## AgCuS (Cmcm, No. 63)
r2SCAN results
volume per atom: 18 Å3/atom
experiment: volume = 18.00 Å³/atom (diffraction)

## Li3BiS3 (R-3, No. 148)
r2SCAN results
volume per atom: 20 Å3/atom

## Na2O (Fm-3m, No. 225)
PBEsol results
volume per atom: 14 Å3/atom
experiment: volume = 14.25 Å³/atom (diffraction)

## LaPb3Te4 (Pm-3m, No. 221)
PBEsol results
volume per atom: 34 Å3/atom

## InP, -2.4% [111] uniaxial strain
PBE results
volume per atom: 26 Å3/atom
experiment: unstrained InP (F-43m): volume = 25.27 Å³/atom (diffraction)

## AgAu2Zn (Pmmn, No. 59)
r2SCAN results
volume per atom: 17 Å3/atom

## Li2H2SbCl (Pm, No. 6), under 7.5 GPa pressure
PET-OMat-S (machine-learned potential) results
volume per atom: 13 Å3/atom

## K5AgBi2 (P63/mmc, No. 194)
r2SCAN results
volume per atom: 42 Å3/atom

## ThOF2 (P63/mmc, No. 194)
r2SCAN results
volume per atom: 13 Å3/atom

## Co3NiAl4 (Im-3m, No. 229)
SevenNet-0 (machine-learned potential) results
volume per atom: 12 Å3/atom

## SrPd2Si2 (I4/mmm, No. 139)
PBE results
volume per atom: 19 Å3/atom

## B1 CsBr
r2SCAN+rVV10 results
volume per atom: 47 Å3/atom

## Na2SO4·H2O (P21)
r2SCAN results
volume per atom: 13 Å3/atom

## rhombohedral LaAlO3
r2SCAN results
volume per atom: 11 Å3/atom
experiment: volume = 11.05 Å³/atom (diffraction)

## TiV2CN2 (P-6m2, No. 187)
PBE results
volume per atom: 9 Å3/atom

## CoFe5O8 (R-3m, No. 166)
r2SCAN results
volume per atom: 10 Å3/atom

## Sr2CaBi2Cu2O8 (I4/mmm, No. 139)
r2SCAN results
volume per atom: 14 Å3/atom

## ordered Sc0.5In0.5N (R-3m, No. 166)
revPBE results
volume per atom: 12 Å3/atom

## BaSrZr2O6 (P4/mmm)
MACE-MPA-0 (machine-learned potential) results
volume per atom: 15 Å3/atom

## NiAg2Al (F-43m, No. 216)
PET-OMat-S (machine-learned potential) results
volume per atom: 15 Å3/atom

## LaRu2P2 (I4/mmm, No. 139)
MACE-MPA-0 (machine-learned potential) results
volume per atom: 18 Å3/atom

## wurtzite BP
r2SCAN results
volume per atom: 12 Å3/atom
experiment: BP (F-43m): volume = 11.77 Å³/atom (diffraction)

## Fe2MnSn (Cmcm, No. 63)
PBE results
volume per atom: 14 Å3/atom

## zinc-blende AlP (F-43m, No. 216), under 4 GPa pressure
PBEsol+D3 results
volume per atom: 19 Å3/atom

## FeIr (Pm-3m, No. 221)
PBE results
volume per atom: 13 Å3/atom

## SmRuGe (Pnma, No. 62)
r2SCAN results
volume per atom: 19 Å3/atom
experiment: volume = 19.11 Å³/atom (diffraction)

## AgBiTe2 (P3m1, No. 156)
rev-vdW-DF2 results
volume per atom: 33 Å3/atom
experiment: AgBiTe2 (P-3m1): volume = 29.89 Å³/atom (diffraction)

## ordered LaAs0.5P0.5 (P4/mmm, No. 123)
LDA results
volume per atom: 27 Å3/atom

## ordered Si0.1Ge0.9 (R3m, No. 160)
PBEsol results
volume per atom: 23 Å3/atom

## BaSb2O4 (C2221)
r2SCAN+rVV10 results
volume per atom: 18 Å3/atom

## AgScHf2O6 (C2/m)
r2SCAN results
volume per atom: 16 Å3/atom

## Re3B (Cmcm, No. 63), spin polarization neglected
r2SCAN results
volume per atom: 12 Å3/atom
experiment: Re3B (Cmcm): volume = 12.21 Å³/atom (diffraction)